First-principles data

Crystal & Symmetry & System & lab value & Functional & Remark & Result \\
\hline
CrMn$_2$Pt & P4/mmm & - & - & r²SCAN & - & nearest neighbours (Cr–Mn) 2.70 Å; nearest neighbours (Mn–Pt) 2.70 Å \\
Rh$_4$PdGa$_3$ & P4/mmm & - & - & r²SCAN & - & field gradient Vzz (Rh) -2.43 ×10²¹ V/m²; field gradient's asymmetry (Rh) 0.04; field gradient Vzz (Pd) -3.60 ×10²¹ V/m²; field gradient's asymmetry (Pd) 0.00; quadrupole coupling size (Pd) 57.5 MHz; highest NQR line (Pd) 17.2 MHz \\
Rb$_2$GeTeS$_2$ & C2/m & - & - & r2SCAN+rVV10 & - & field gradient Vzz (Ge) -9.21 ×10²¹ V/m²; field gradient's asymmetry (Ge) 0.70; quadrupole coupling size (Ge) 43.6 MHz; highest NQR line (Ge) 6.97 MHz; field gradient Vzz (Te) 68.2 ×10²¹ V/m²; field gradient's asymmetry (Te) 0.02 \\
HfAuIn & F-43m & - & - & PET-OMAD-S (machine-learned potential) & - & formation energy -0.43 eV per atom \\
FeCo$_9$Zn$_2$ & P4/mmm & - & - & PBEsol & - & volume 10.9 Å³ per atom \\
Ba$_2$PdH$_6$ & Cmce & - & - & r2SCAN + SOC & - & valence spin splitting 0.00 meV; valence spin splitting coefficient α 0.00 eV Å; conduction spin splitting 0.00 meV; conduction spin splitting coefficient α 0.00 eV Å \\
Lu$_2$B$_2$O$_4$SeS & Cm & - & - & PBEsol & - & elastic Debye temperature 255.0 K \\
YFeB & P4/nmm & +3% biaxial strain in the (001) plane & - & PBEsol & - & density of states within about 0.2 eV of the Fermi level 1.068 states/eV per atom; largest spin moment on one atom 0.000 μB; energy relative to the unstrained cell 10.20 meV/atom; mean in-plane stress, positive in tension 3.398 GPa; spin polarisation near the Fermi level -8.42 % \\
BaAl$_4$Sb$_2$O$_{12}$ & I4/m & - & - & r²SCAN & - & mean linear thermal expansion at 300 K 5.9 ppm/K; mean linear thermal expansion from 300 to 1000 K 7.6 ppm/K; fully quasi harmonic thermal expansion at 300 K 6.1 ppm/K; mean Gruneisen parameter at 300 K 1.11; thermal pressure at 300 K 2.8 MPa/K; zero point swelling 0.78 % of volume \\
Al$_3$BC$_3$ & P6$_3$cm & - & - & r²SCAN & - & distance to the next valence band 0.00 eV \\
CsPuO$_2$(CO$_3$) & P6$_3$/mmc & - & - & HSE06 & - & calculated least direct gap 4.62 eV \\
InSb & P-6m2 & - & - & AM05 & - & density of states within about 0.2 eV of the Fermi level 0.511 states/eV per atom; mean Fermi velocity 11.35 10⁵ m/s \\
Na$_3$Sr$_2$EuBiSb$_2$ & Amm2 & - & - & HSE06 & - & calculated least direct gap 1.15 eV \\
Zr$_2$Pt$_2$AlSb & I-42d & p-type carriers & - & r2SCAN + SOC & The undoped crystal's own electrons and holes change the coefficient by 10 μV/K or more up to 10¹⁸ per cm³ at 900 K, and the second set's often at heavier doping and lower temperature too. Those values hang on the gap, and on giving electrons and holes the same relaxation time. HSE06 gives these bands a gap of 1.33 eV & highest power factor over relaxation time (300 K) 9.9 ×10¹⁰ W/(m K² s); highest power factor over relaxation time (600 K) 19 ×10¹⁰ W/(m K² s); highest power factor over relaxation time (900 K) 24 ×10¹⁰ W/(m K² s) \\
Sc$_8$Cu$_2$Ag & C2/m & - & - & r²SCAN & - & states at the Fermi level per eV per atom of its element (Sc 3d) 0.71; states at the Fermi level per eV per atom of its element (Cu 3d) 0.065; states at the Fermi level per eV per atom of its element (Ag 4d) 0.061 \\
SrSi$_7$N$_{10}$ & Pc & - & - & r²SCAN & signs depend on the cell's orientation & ions' part of the Pockels coefficient (r33) 1.99 pm/V; ions' part of the Pockels coefficient (r13) 1.33 pm/V; ions' part of the Pockels coefficient (r31) 0.73 pm/V; ions' part of the Pockels coefficient (r11) 0.83 pm/V; ions' part of the Pockels coefficient (r23) 0.66 pm/V; ions' part of the Pockels coefficient (r21) 0.51 pm/V \\
LiZrRhGe & F-43m & - & - & r²SCAN & - & energy above hull 0.0 meV/atom; cohesive energy 4.96 eV/atom; density 7.54 g/cm³ \\
Nd$_2$WC$_2$ & P4$_2$/mnm & - & - & r²SCAN & - & states at the Fermi level per eV per atom of its element (Nd 5d) 0.52; states at the Fermi level per eV per atom of its element (W 5d) 0.71; states at the Fermi level per eV per atom of its element (C 2p) 0.15 \\
Co$_{14}$Ni & P4$_2$/mnm & - & - & r²SCAN & - & formation energy 0.06 eV per atom \\
TiMoZn4 & F-43m & - & - & revTPSS & - & formation energy -0.16 eV per atom \\
TlCeBr6 & R-3 & - & - & r2SCAN+rVV10 & - & nearest neighbours (Ce–Br) 2.80 Å; nearest neighbours (Tl–Br) 2.90 Å \\
6H-Ba$_3$CdRu$_2$O$_9$ & - & - & - & r²SCAN & - & net magnetic moment 0.00 μB per atom \\
La$_6$AgIn$_5$ & Cmmm & - & - & r²SCAN & - & reflectance (450 nm) 55 %; reflectance (550 nm) 58 %; reflectance (633 nm) 55 %; reflectance (650 nm) 56 % \\
hexagonal Mn$_5$Si$_3$ & P6$_3$/mcm & - & volume = 12.38 Å³/atom (diffraction) & r²SCAN & - & volume 12.7 Å³ per atom \\
ScHfIr2 & P4/mmm & Ta substituting for Sc, 1 in 8 & - & PBEsol & doubtful & density of states within about 0.4 eV of the Fermi level 0.670 states/eV per atom \\
Ti$_4$NbCo$_5$ & P4/mmm & - & - & r²SCAN & - & permittivity at 633 nm (ε1) 12; permittivity at 633 nm (ε2) 20 \\
BaMg2RhZn & P4/mmm & - & - & r²SCAN & - & formation energy -0.29 eV per atom \\
Cs2HgIBr3 & P21/m & - & - & r2SCAN+rVV10 & - & nearest neighbours (Hg–Br) 2.64 Å; nearest neighbours (Hg–I) 2.74 Å; nearest neighbours (Cs–Br) 3.59 Å \\
ordered HfGa$_{0.75}$Al$_{0.25}$ & Pmm2 & - & - & r²SCAN & - & elastic constant (C44) 71.1 GPa; elastic constant (C55) 60.4 GPa; elastic constant (C66) 143 GPa \\
ThCuSbO & P4/nmm & - & - & MACE-MPA-0 (machine-learned potential) & - & lowest optical phonon at the zone centre (negative if imaginary) 51.98 cm⁻¹ \\
Zr3TiP2Se4 & Pm & - & - & optB88-vdW & doubtful: it includes the strain energy of another functional's geometry & formation energy -1.35 eV per atom \\
Rb(H$_2$SO$_4$)(HSO$_4$) & P2$_1$/c & - & - & HSE06 & - & calculated least direct gap 7.75 eV; calculated band gap with spin-orbit coupling 7.73 eV \\